Computed values

formula & symmetry & case & experiment & theory & remark & result \\
\hline
NiTi2O5 & Cmcm & - & - & r2SCAN+U & - & ρ 4.29 g/cm^3; energy relative to the most stable decomposition products 34 meV/atom \\
Ti2P & Pnnm, No. 58 & (310)-oriented surface & - & r2SCAN & - & surface formation energy 2.28 J m⁻² \\
Na2Pr4O2Cl9 & P21/m & - & - & r2SCAN & - & modulus of rigidity 16.2 GPa; Young's modulus 42.1 GPa; ν 0.30; ρ 3.76 g/cm^3; bulk modulus under hydrostatic loading 34.5 GPa; AU 0.28 \\
chalcopyrite AgAlS2 & I-42d & - & - & r2SCAN & - & ionisation energy of a hydrogen-like donor 62.0 meV; donor Bohr radius 15.3 Å; ε_static (point-charge screening) 7.6 \\
La2Ag3Al5 & Ibam, No. 72 & - & - & r2SCAN & - & atomic volume 21.2 Å3/atom \\
SrTl2O2 & R-3m, No. 166 & - & - & rVV10 & - & conduction-band effective mass 0.24 m₀ \\
TiTaNiAu & P4mm & (110) surface, 6.7 Å film & - & TASK & - & E_vac − EF 4.09 eV \\
ordered Rb2Sn0.5Si0.5S3 & Cm, No. 8 & - & - & HSE06 & - & calculated direct band gap 3.46 eV; calculated band gap with SOC 3.46 eV; calculated direct gap Eg,dir with spin-orbit coupling included 3.46 eV \\
ordered SrIn0.5Al3.5 & P-4m2, No. 115 & - & - & r2SCAN & - & ρλ product along the least favorable axis 86.1 ×10⁻¹⁶ Ω m² \\
GaAlO3 & P2/c & - & GaAlO3 (alloy, R-3c): band gap 6.45 eV (film, XPS energy-loss onset) & PBE0 & - & calculated energy gap 6.79 eV \\
SrCaSi3 & Cmcm, No. 63 & - & - & r2SCAN & - & atomic volume 23.1 Å3/atom \\
RbSb2Cl7 & P-1, No. 2 & - & - & HSE06 & - & calculated energy gap 4.22 eV \\
Sn6Se5S & C2/m, No. 12 & - & - & r2SCAN+rVV10 & - & average Bader charge of Sn 0.94 e; average Bader charge of Se -0.92 e; average Bader charge of S -1.04 e \\
zinc-blende BeS & F-43m & - & - & PBEsol & - & static relative permittivity 7.3 \\
wurtzite-derived Mg2PN3 & - & Cu substitutional on Mg & - & r2SCAN with HSE06 band edges & - & zero-phonon line (ZPL) for electron capture at q = 0 3.27 eV; E_rel (e⁻ capture at q = 0) 0.73 eV; mean phonon energy ħω for electron capture at q = 0 72 meV; lower bound on the Huang–Rhys factor S for electron capture in charge state 0 10.2; classical CC-diagram barrier to nonradiative electron trapping by a defect of charge 0 2.22 eV; emission peak energy for radiative electron capture in charge state 0 2.55 eV \\
hexagonal InGaO3(11-20) covered by cubic ScF3(110) & - & - & - & r2SCAN+rVV10 & - & work of separation 1.22 J m⁻²; shortest nearest-neighbor distance across the interface 1.85 Å; interface dipole potential 3.03 eV \\
CsHI2 & I4/mcm, No. 140 & ε = -1.5% along [100], all other strain components zero & - & LDA & - & reciprocal of the direction-averaged inverse hole effective mass 0.766 m₀; strain energy 0.645 meV/atom; uniaxial stress (tension positive) -0.336 GPa \\
MoNi4Cu2 & Cmmm, No. 65 & - & - & r2SCAN & - & CIELAB lightness L* 86; CIELAB a* -1; b* value 2; colour coordinate C* (CIELAB) 2 \\
NbCu5 & F-43m & - & - & MACE-MPA-0 (machine-learned potential) & - & atomic volume 13.1 Å3/atom \\
Ag(111)/B-terminated Mo2B(001) interface & - & - & - & r2SCAN+rVV10 & - & work of separation 2.53 J m⁻²; metal–substrate work of adhesion Wa (not exceeding 2σ_metal) 2.48 J m⁻²; wetting angle θ 0 deg; equilibrium interfacial distance d0 1.80 Å \\
alpha-cristobalite SiO2 & P41212 & - & SiO2 (α-quartz, P3121): band gap 8.9 eV & HSE06@PBE & - & calculated energy gap 7.41 eV \\
BaMgSn & Pnma & at 300 K & - & r2SCAN & - & upper cut-off frequency enclosing 50% of the integrated spectral thermal conductivity κ(ω) 43 1/cm; upper cut-off frequency enclosing 90% of the integrated spectral thermal conductivity κ(ω) 77 1/cm \\
AgHgSbSe2 & P21/m & - & - & r2SCAN+rVV10 & - & magnetic moment per atom 0.00 Bohr magnetons per atom \\
Ag(001) on ZrO2(001) (baddeleyite structure) & - & - & Ag on ZrO2: work of adhesion 0.43 J/m² (liquid metal) & r2SCAN+rVV10 & this method failed a lab check: a work of adhesion's change between two substrates & work of separation 0.78 J m⁻²; metal–substrate work of adhesion Wa (not exceeding 2σ_metal) 0.78 J m⁻²; wetting angle θ 113 deg \\